Calculated properties

Compound  Symmetry  Method  Remark  Result  experimental value
PmHoO₂Te  P2₁/m  DFT-r2SCAN  -  occupation n_5d per Pm atom 1.4; band center ε_5d − E_VBM of occupied Pm states -3.85 eV; occupation n_5d per Ho atom 1.4; band center ε_5d − E_VBM of occupied Ho states -3.89 eV; occupation n_2p per O atom 4.9; band center ε_2p − E_VBM of occupied O states -3.94 eV  -
cubic hafnium(IV) nitride  -  LAK  -  lattice parameter a 6.754 Å  a = 6.701 Å (diffraction)
Sn₀.₆₅In₀.₂₈Ga₀.₀₇O₁.₈₂₅ glass  -  r2SCAN+rVV10  a learned potential made the glass  Cahill-Pohl lower limit to the thermal conductivity at 300 K 0.95 W/(m·K); high-temperature amorphous limit of thermal conductivity (Cahill–Pohl) 1.1 W/(m·K); longitudinal acoustic (LA) sound velocity vLA 5.19 km/s; shear wave speed 2.65 km/s  -
amorphous As37Ge31S32  -  r2SCAN+rVV10  a learned potential made the glass; this method failed its lab check; its conductivities tend to be low  thermal conductivity (Allen-Feldman, 600 K) 0.214 W/(m·K)  -
Sr4Ga3Sn  Pmm2  DFT-r2SCAN  -  avg. Bader vol. (Sr) 23.3 Å^3; avg. Bader vol. (Ga) 39.3 Å^3; avg. Bader vol. (Sn) 46.5 Å^3  -
SnBi  Fmmm  r2SCAN+rVV10  -  400–700 nm absorption cross section per volume of a sphere in water in the small-particle limit 9.5 μm²/μm³; 700–1350 nm absorption cross section per volume of a sphere in water in the small-particle limit 1.7 μm²/μm³  -
CsRb₄K₃I₈  R-3m  r2SCAN+rVV10  -  closest Rb–I contact distance 3.55 Å; closest K–I contact distance 3.57 Å; closest Cs–I contact distance 3.70 Å  -
Ca₂UPuN₄  P2/m  DFT-r2SCAN  -  closest U–N contact distance 2.25 Å; closest Pu–N contact distance 2.42 Å; closest Ca–N contact distance 2.52 Å  -